PET-OMAD-S (machine-learned potential) run on Ge3Si2 (R-3m) finished: V/N = 21.5 Å³/atom
DFT-r2SCAN run on Li2InAlSe4 (I-4) finished: V/N = 24.7 Å³/atom
r2SCAN+rVV10 run on Fr3Rb2AuSb2 (R-3m) finished: V/N = 43.1 Å³/atom
PET-OMat-S (machine-learned potential) run on CuAgB2S2Se2 (C2), +1.6% biaxial strain in the (010) plane finished: V/N = 16.9 Å³/atom
r2SCAN+rVV10 run on C6H16O4SSn (P-1) finished: V/N = 9.3 Å³/atom; vs experimental value: volume 9.75 Å³/atom (150 K, diffraction)
r2SCAN+D3(BJ)+SOC run on famatinite Cu3SbS4, under uniaxial strain of +1% in the [100] direction finished: V/N = 19.0 Å³/atom; vs experimental value: unstrained Cu3SbS4 (I-42m): volume 19.55 Å³/atom (diffraction)
OFR2 run on VWFe6 (Amm2) finished: V/N = 11.3 Å³/atom
DFT-PBEsol run on Ra2YBiO6 (C2/m) finished: V/N = 16.1 Å³/atom